Calculated properties

According to r2SCAN-L, Sn₄Co (Ccce, No. 68) has a density of states within about 0.2 eV of the Fermi level of 0.399 states/eV per atom.
According to r2SCAN meta-GGA, face-centered cubic iridium (-0.8% isotropic strain within the (111) plane) has a density of states within about 0.2 eV of the Fermi level of 0.872 states/eV per atom, a mean Fermi velocity of 8.193 10⁵ m/s, a Drude plasma energy (mean over directions) of 10.93 eV, a Drude plasma energy (in the basal plane) of 10.93 eV, a Drude plasma energy (along c) of 10.94 eV and a resistivity times mean free path, ρλ (mean over directions) of 3.705 10⁻¹⁶ Ω m². As measured, Ir (Fm-3m) has a product of resistivity and mean free path of 3.8 10⁻¹⁶ Ω m² (film, 295 K, by Fuchs' model, Fuchs-Sondheimer fit of resistivity against thickness).
At the TPSS level, AlNi₂ (Fd3̄m, No. 227) shows a density of states within about 0.2 eV of the Fermi level of 1.086 states/eV per atom.
At the rev-vdW-DF2 level, NiRu₂Sc₃ (Cmmm, No. 65) shows a density of states within about 0.2 eV of the Fermi level of 0.467 states/eV per atom.
At the GGA-PBEsol level, the ZnTi₂O(0 0 1) surface (Cmcm, No. 63) (10.3 Å thick layer) shows a density of states within about 0.2 eV of the Fermi level of 0.651 states/eV per atom.
At the GGA-PBEsol level, GeSi₆C (R3m, No. 160) (+2.4% axial strain in the [11̄00] direction) shows a density of states within about 0.2 eV of the Fermi level of 0.055 states/eV per atom, an energy relative to the unstrained cell of 4.598 meV/atom and a uniaxial stress, positive in tension of 3.437 GPa.
At the GGA-PBEsol level, AlIn₂As₃ (I4/mmm, No. 139) shows a density of states within about 0.2 eV of the Fermi level of 0.497 states/eV per atom.
At the r2SCAN meta-GGA level, Sn₄CuPd (P4/mmm, No. 123) (using the PdAgSn₄ cell parameters) shows a density of states within about 0.2 eV of the Fermi level of 0.356 states/eV per atom, a shear modulus (Hill average) of 13.78 GPa, a Young's modulus (Hill average) of 38.15 GPa, an elastic constant C11 of 76.01 GPa, an elastic constant C12 of 50.71 GPa and an elastic constant C13 of 41.99 GPa.
According to GGA-PBEsol, RuCo2Al3 (P4/mmm) has a density of states within about 0.2 eV of the Fermi level of 0.431 states/eV per atom.
According to DFT-LDA, Al₃PtY₄ (Pmm2, No. 25) has a density of states within about 0.2 eV of the Fermi level of 0.872 states/eV per atom.
According to GGA-PBEsol, TaBa₃Se₆ (C2/m, No. 12) has a density of states within about 0.2 eV of the Fermi level of 0.353 states/eV per atom.
According to r2SCAN+D3(BJ), SnAuLa (P6₃mc, No. 186) (-1% isotropic strain within the (0001) plane) (remark: doubtful: the average over energy may be far from the value at the Fermi level itself, and can even change the other way) has a density of states within about 0.2 eV of the Fermi level of 0.264 states/eV per atom.
According to r2SCAN+rVV10, PtIr2Cu (P4/mmm) (remark: doubtful) has a density of states within about 0.2 eV of the Fermi level of 1.155 states/eV per atom and a mean Fermi velocity of 3.677 10⁵ m/s.
According to r2SCAN+rVV10, MnHf₂ (I4/mmm, No. 139) (using the Ta₂Mn cell parameters) has a density of states within about 0.2 eV of the Fermi level of 0.991 states/eV per atom and a mean Fermi velocity of 3.374 10⁵ m/s.
According to GGA-PBEsol, Heusler-type trimanganese silicide (remark: doubtful) has a density of states within about 0.2 eV of the Fermi level of 0.984 states/eV per atom, a mean Fermi velocity of 1.807 10⁵ m/s, a spin polarisation near the Fermi level of 73.47 %, a shear modulus (Hill average) of 108.4 GPa, a Young's modulus (Hill average) of 280.1 GPa and an elastic constant C11 of 318.4 GPa.
According to TM, Sc3S4 (C2/m) has a density of states within about 0.2 eV of the Fermi level of 0.302 states/eV per atom.